Calculated properties

formula	symmetry	case	experiment	functional	remark	result
K2NbBr4Cl2	C2/m	-	-	r2SCAN+rVV10	-	formation energy per atom -1.66 eV per atom
ScHf11N16	P2	-	-	r2SCANh	-	formation energy per atom -1.76 eV per atom
Hg2In3TiCl6	C2/m	-	-	hybrid DFT (HSE06)	-	theoretical electronic band gap 0.00 eV
SnSbAs2	Cm	-	-	r2SCAN+rVV10	-	K0 54 GPa
Sn5Pb3O12	P1	-	-	r2SCAN+rVV10	-	formation energy per atom -1.39 eV per atom
CaLaB5O10	P21/c	-	-	DFT (r2SCAN)	-	Vzz(Ca) 3.24 ×10²¹ V/m²; asymmetry parameter of the electric field gradient at Ca 0.79; absolute value of the nuclear quadrupole coupling constant of calcium 3.20 MHz; highest-frequency Ca NQR line 0.639 MHz; Vzz(La) -11.6 ×10²¹ V/m²; asymmetry parameter of the electric field gradient at La 0.95
Rb3AgF7	P4/mbm	-	-	DFT (r2SCAN)	-	energy above the hull (EAH) 12 meV per atom; atomisation energy per atom 3.19 eV per atom; calculated density 4.17 g/cm³
BaBi2Sb	P4/mmm	-	-	r2SCAN+rVV10	-	imaginary part of the interband dielectric function at 0.5 eV 83; imaginary part of the interband dielectric function at 0.75 eV 62; imaginary part of the interband dielectric function at 1 eV 46; imaginary part of the interband dielectric function at 1.25 eV 37; imaginary part of the interband dielectric function at 1.5 eV 24; imaginary part of the interband dielectric function at 2 eV 13
NbRuCo	P63/mmc	-	-	DFT (r2SCAN)	-	K0 264 GPa
CsCl-type YbPd	-	(110) face, YbPd-terminated, with YbPd beneath	-	DFT (r2SCAN)	-	vertical relaxation of surface palladium (negative towards the centre of the slab) -0.26 angstrom; vertical relaxation of surface ytterbium (negative towards the centre of the slab) 0.06 angstrom
SrLa2HfO6	R3	hole-type charge carriers	-	r2SCAN + SOC	-	thermopower at 300 K for a doping level of 1e+18 cm⁻³ 748 μV/K; thermopower at 300 K for a doping level of 1e+19 cm⁻³ 550 μV/K; thermopower at 300 K for a doping level of 1e+20 cm⁻³ 353 μV/K; thermopower at 300 K for a doping level of 1e+21 cm⁻³ 164 μV/K
Sc4Zn3Si	R-3m	-	-	DFT (r2SCAN)	-	distance between the nearest scandium and zinc atoms 2.78 angstrom; distance between the nearest scandium and silicon atoms 2.82 angstrom
Y2Pd	Fd-3m	(211) face	-	DFT (r2SCAN)	-	surface formation energy 1.14 J/m2
Cs4UCl7	C2/m	-	-	r2SCAN+U	-	energy above the hull (EAH) 52 meV per atom; calculated density 3.51 g/cm³
NiGaCrO4	P4122	-	-	r2SCAN+U	-	absolute value of the nuclear quadrupole coupling constant of gallium 8.30 MHz; highest-frequency Ga NQR line 4.70 MHz; Vzz(Cr) 0.55 ×10²¹ V/m²; asymmetry parameter of the electric field gradient at Cr 0.67; absolute value of the nuclear quadrupole coupling constant of chromium 2.00 MHz; highest-frequency Cr NQR line 1.07 MHz
ordered SrTe0.2Se0.8	I4/m	-	-	r2SCAN+rVV10	-	averaged Sr self-IFC 74 N/m; averaged Te self-IFC 89 N/m; averaged Se self-IFC 70 N/m
BaVWO6	C2	-	-	r2SCAN+U	-	effective density of states in the valence band at 300 K 7.8e+20 cm⁻³; VB1–VB2 splitting in the spin channel of the VBM 1.46 eV; magnitude of the VBM offset between spin channels 1.47 eV
Sr6CdSn(BO3)6	R-3	-	-	r2SCANh	-	theoretical smallest direct gap 5.54 eV; calculated density 4.65 g/cm³; energy relative to competing phases -4 meV per atom
CuGaOSe	P3m1	at 10 GPa	-	MS2	-	theoretical electronic band gap 0.00 eV
La6CoO12	R-3	-	-	SevenNet-l3i5 (machine-learned potential)	-	volume per atom 16.0 Å³/atom
rock salt KF	-	-	formation enthalpy = -568.7 kJ/mol (298 K, thermochemical table)	DFT (r2SCAN)	-	formation energy per atom -2.93 eV per atom
BaGa2As2	P21/c	(10-1) surface	-	DFT (r2SCAN)	-	surface formation energy 0.49 J/m2
Li2H4TeO6	C2/c	-	-	r2SCAN+rVV10 shifted to the HSE06 gap	-	energy at which direct absorption first reaches 1 per micrometre 5.42 eV; theoretical blueshift of the absorption onset from the bandgap 0.34 eV; energy at which direct absorption first reaches 10 per micrometre 6.08 eV; α_direct at λ = 589 nm 0.00 per μm; ideal PCE at 0.5 μm absorber thickness (direct transitions only) 0.0 %
RhGeS3	C2/m	-	-	r2SCAN+rVV10 shifted to the HSE06 gap	-	theoretical blueshift of the absorption onset from the bandgap 0.12 eV; ideal PCE at 0.5 μm absorber thickness (direct transitions only) 28.8 %
NaAmP2S6	P-1	-	-	DFT (r2SCAN)	-	conduction-band effective mass 11.00 m0
InB3O6	C2	hole-type charge carriers	-	HSE06 + SOC	-	thermopower at 600 K for a doping level of 1e+18 cm⁻³ 731 μV/K; thermopower at 600 K for a doping level of 1e+19 cm⁻³ 533 μV/K; thermopower at 600 K for a doping level of 1e+20 cm⁻³ 337 μV/K; thermopower at 600 K for a doping level of 1e+21 cm⁻³ 156 μV/K
RbYLuF7	Amm2	at the lattice parameters of CsYLuF7	-	DFT (r2SCAN)	-	theoretical electronic band gap 6.80 eV
Ba4YCo3O12	Cm	-	-	r2SCAN+U	-	pressure derivative of the band gap -19.2 meV/GPa; theoretical derivative of the band gap with respect to ln V 2.30 eV; theoretical volume deformation potential of the minimum direct band gap 2.05 eV; relative change in magnetic moment per unit volumetric strain, (dM/M)/(dV/V) 0.92; bulk modulus −V(∂P/∂V) 119 GPa
LiZnAsS4	I-4	-	-	r2SCAN shifted to the HSE06 gap	-	ordinary refractive index at 589 nm 2.35; nc(589 nm) 2.28
Na2Mg2FeH8	Pbam	-	-	hybrid DFT (HSE06)	-	optical dielectric constant 3.41; refractive index 1.85; optical birefringence 0.130; reflectivity below the band gap 0.089; high-frequency polarizability α∞ 13.5 Å³ per formula unit
InGeI3	Cmcm	V_{In} (q = 0) center, relative to the pure elements, supercell of 30 atoms	-	AM05	doubtful: it includes the strain energy of another functional's geometry	energy of formation 1.11 eV
FeAl2	Fddd	without spin polarization	-	DFT (r2SCAN)	-	modulus of elasticity in shear 100 GPa; modulus of elasticity 249 GPa